| formula | space group | system | experiment | functional | remark | result |
|---|---|---|---|---|---|---|
| Ba1 Fe1 O4 Rb2 | #82 | - | - | r2SCAN+U | - | conduction-band density-of-states effective mass 6.3 m0; effective DOS N_c (T = 300 K) 4e+20 cm^-3; separation between the lowest conduction band and the next one of the same spin 0.88 eV; hole effective mass 13 m0; DOS effective mass m*_DOS (holes) 13 m0; N_V (300 K) 1.2e+21 cm^-3 |
| N7 Sc1 Si4 Sr1 | #186 | - | - | r2SCAN meta-GGA | - | convex hull distance ΔE_hull 0.0 meV atom⁻¹; cohesion energy 5.97 eV per atom; ρ 3.94 g/cm³ |
| A-type lanthanum(III) oxide | - | C atom occupying an O lattice site (C(O)), Wyckoff position 1a (0, 0, 0) | - | HSE06 hybrid DFT | further charges may be stable | transition level ε(4+/2+) measured from the VBM 2.62 eV; transition level ε(4+/2+) measured down from the CBM 2.66 eV; transition level ε(2+/0) measured from the VBM 3.00 eV; transition level ε(2+/0) measured down from the CBM 2.29 eV; transition level ε(0/1-) measured from the VBM 3.03 eV; transition level ε(0/1-) measured down from the CBM 2.25 eV |
| Ba2 In1 Se5 Y1 | #36 | - | band gap 2.31 eV (powder, diffuse reflectance) | rVV10 | - | calculated band gap 0.91 eV |
| BaYB12 | P4/mmm | - | - | r2SCAN meta-GGA | - | C11 454 GPa; C12 24.1 GPa; C13 22.5 GPa; C33 450 GPa; C44 72.4 GPa; C66 84.7 GPa |
| NiZrO3 | R-3 | +0.5% biaxial strain in the (10-10) plane | - | DFT-LDA | - | total magnetic moment per atom 0.40 μB per atom |
| ScHf3S6 | C2/m | - | - | r2SCAN meta-GGA | - | wavelength at the reflectance minimum 560 nm; reflectance at the dip 12 % |
| Mn3 Ni2 O24 P6 W1 | #1 | - | - | HSE06 hybrid DFT | - | calculated band gap 1.48 eV |
| In1 Sc1 Zr3 | #63 | - | - | r2SCAN meta-GGA | - | fractional change in magnetic moment per fractional change in volume 9.94; bulk modulus (K) 83.6 GPa |
| Al5 In1 P3 Sb3 | #156 | - | - | optB88-vdW | doubtful: it includes the strain energy of another functional's geometry | enthalpy of formation -0.33 eV per atom |
| Fe2 Na2 O1 Se2 | #139 | uudd state | Fe2 Na2 O1 Se2 (I4/mmm): ordered moment 3 μB (powder, for Fe, 57Fe Mössbauer hyperfine field extrapolated to 0 K) | BLYP | - | density of states within about 0.4 eV of the Fermi energy 0.477 states/eV per atom; maximum atom-resolved spin moment 3.449 Bohr magnetons; ΔE vs. the FM-start solution -4.199 meV per Fe atom |
| AlSb | F-43m | electrons | - | r2SCAN+SOC | - | peak thermoelectric power factor per relaxation time at room temperature 20 ×10¹⁰ W/(m K² s); peak thermoelectric power factor per relaxation time at 600 K 74 ×10¹⁰ W/(m K² s); peak thermoelectric power factor per relaxation time at 900 K 150 ×10¹⁰ W/(m K² s) |